First-principles data

an estimate of Ce³⁺'s light (PBEsol ΔSCF and a learned potential's force constants) run on KGdI4 (P2/m) finished: estimated Ce³⁺ Stokes shift = 0.21 eV, predicted full width at half maximum of each of the two Ce³⁺ emission sub-bands at 300 K = 174 meV
an estimate of Ce³⁺'s light (PBEsol ΔSCF and a learned potential's force constants) run on AcNaN2H2 (Cm) finished: estimated Ce³⁺ Stokes shift = 0.35 eV, predicted full width at half maximum of each of the two Ce³⁺ emission sub-bands at 300 K = 256 meV
an estimate of Ce³⁺'s light (r2SCAN+U ΔSCF and a learned potential's force constants) run on CaGeF6 (R-3) finished: estimated Ce³⁺ Stokes shift = 0.15 eV, predicted full width at half maximum of each of the two Ce³⁺ emission sub-bands at 300 K = 160 meV
an estimate of Ce³⁺'s light (PBEsol ΔSCF and a learned potential's force constants) run on Lu2CaO4 (Pnma) finished: estimated Ce³⁺ Stokes shift = 0.45 eV, predicted full width at half maximum of each of the two Ce³⁺ emission sub-bands at 300 K = 266 meV